{"compound": "SnPbTi₂O₆", "space_group": "I4mm", "method": "PET-OMAD-S (machine-learned potential)", "average linear thermal expansion coefficient at room temperature [10⁻⁶/K]": 3.153, "macroscopic Grüneisen parameter at room temperature": 0.142, "Cp at room temperature [J/(mol K)]": 204.0, "S(298.15 K) [J/(mol K)]": 247.6}
{"compound": "oP10-chromium tetraboride (CrB4)", "method": "DFT-r2SCAN", "average linear thermal expansion coefficient at room temperature [10⁻⁶/K]": 4.898, "macroscopic Grüneisen parameter at room temperature": 1.316, "Cp at room temperature [J/(mol K)]": 69.10, "S(298.15 K) [J/(mol K)]": 38.655}
{"compound": "PdPt₃Al₈", "space_group": "Pm3̄m", "method": "DFT-PBEsol", "average linear thermal expansion coefficient at room temperature [10⁻⁶/K]": 8.413, "macroscopic Grüneisen parameter at room temperature": 1.523, "Cp at room temperature [J/(mol K)]": 278.8, "S(298.15 K) [J/(mol K)]": 349.7}
{"compound": "half-Heusler ScPtSb", "method": "PET-OMAD-S (machine-learned potential)", "average linear thermal expansion coefficient at room temperature [10⁻⁶/K]": 8.532, "macroscopic Grüneisen parameter at room temperature": 1.539, "Cp at room temperature [J/(mol K)]": 71.79, "S(298.15 K) [J/(mol K)]": 105.45}
{"compound": "CaHg₃F₈", "space_group": "Pm3̄m", "method": "DFT-r2SCAN", "average linear thermal expansion coefficient at room temperature [10⁻⁶/K]": 18.02, "Cp at room temperature [J/(mol K)]": 281.2, "S(298.15 K) [J/(mol K)]": 359.2}
{"compound": "VMo₂N₃", "space_group": "R32", "method": "DFT-r2SCAN", "average linear thermal expansion coefficient at room temperature [10⁻⁶/K]": 5.642, "macroscopic Grüneisen parameter at room temperature": 1.877, "Cp at room temperature [J/(mol K)]": 114.96, "S(298.15 K) [J/(mol K)]": 92.76}
{"compound": "RuPt", "space_group": "P4/mmm", "method": "DFT-r2SCAN", "average linear thermal expansion coefficient at room temperature [10⁻⁶/K]": 8.286, "macroscopic Grüneisen parameter at room temperature": 2.673, "Cp at room temperature [J/(mol K)]": 50.54, "S(298.15 K) [J/(mol K)]": 71.04}
{"compound": "zircon-type lutetium phosphate (LuPO4)", "space_group": "I4₁/amd", "measured": "linear thermal expansion coefficient 6.2 10⁻⁶/K (zircon, 293 to 1273 K, dilatometer), linear thermal expansion coefficient 6 10⁻⁶/K (in the basal plane, 298 to 1273 K, high-temperature powder XRD), linear thermal expansion coefficient 7.2 10⁻⁶/K (along c, 298 to 1273 K, high-temperature powder XRD), heat capacity 99.72 J/(mol K) (298.15 K, fit to adiabatic and drop calorimetry), standard entropy 99.72 J/(mol K) (298.15 K, adiabatic calorimetry)", "method": "DFT-PBEsol", "average linear thermal expansion coefficient at room temperature [10⁻⁶/K]": 4.543, "in-plane (⊥ c) coefficient of linear thermal expansion at room temperature [10⁻⁶/K]": 4.167, "linear thermal expansion coefficient parallel to the c axis at room temperature [10⁻⁶/K]": 5.295, "macroscopic Grüneisen parameter at room temperature": 0.861, "Cp at room temperature [J/(mol K)]": 100.98, "S(298.15 K) [J/(mol K)]": 99.42}
{"compound": "rock-salt BaO", "space_group": "Fm-3m", "measured": "linear thermal expansion coefficient 17.8 10⁻⁶/K (cubic), Grüneisen parameter 1.631 (rock salt, 298 K), heat capacity 47.78 J/(mol K), standard entropy 72.09 J/(mol K) (298.15 K)", "method": "DFT-PBEsol", "average linear thermal expansion coefficient at room temperature [10⁻⁶/K]": 15.11, "macroscopic Grüneisen parameter at room temperature": 1.875, "Cp at room temperature [J/(mol K)]": 48.32, "S(298.15 K) [J/(mol K)]": 73.70}
{"compound": "rock-salt yttrium phosphide (YP)", "method": "DFT-PBEsol", "average linear thermal expansion coefficient at room temperature [10⁻⁶/K]": 8.932, "macroscopic Grüneisen parameter at room temperature": 1.426, "Cp at room temperature [J/(mol K)]": 45.94, "S(298.15 K) [J/(mol K)]": 54.76}
{"compound": "RuPd₃Al₄", "space_group": "Im3̄m", "method": "PET-OMAD-S (machine-learned potential)", "average linear thermal expansion coefficient at room temperature [10⁻⁶/K]": 12.20, "macroscopic Grüneisen parameter at room temperature": 2.267, "Cp at room temperature [J/(mol K)]": 186.72, "S(298.15 K) [J/(mol K)]": 230.32}
{"compound": "SiGe3C4", "space_group": "P-43m", "method": "DFT-r2SCAN", "average linear thermal expansion coefficient at room temperature [10⁻⁶/K]": 3.121, "macroscopic Grüneisen parameter at room temperature": 0.828, "Cp at room temperature [J/(mol K)]": 124.80, "S(298.15 K) [J/(mol K)]": 99.92}